DFT results

a Pourbaix diagram (r²SCAN, with tabulated energies of ions and oxides) gives Sc₅Zr₄N₁₀ (C2/m, no. 12) (pH: 7) a driving force to decompose in water at pH 7 and 0 V of 1.41 eV per atom, a share of its atoms other than O and H that dissolve or leave as gas at pH 7 and 0 V of 53 % and a volume of the solids with oxygen that it turns into at pH 7 and 0 V, over its own of 1.3.
a Pourbaix diagram (r²SCAN, with tabulated energies of ions and oxides) predicts that Ta₃Ru (P4/nmm, no. 129) (pH: 7) has a driving force to decompose in water at pH 7 and 0 V of 2.52 eV per atom, a share of its atoms other than O and H that dissolve or leave as gas at pH 7 and 0 V of 0.00 % and a volume of the solids with oxygen that it turns into at pH 7 and 0 V, over its own of 1.9.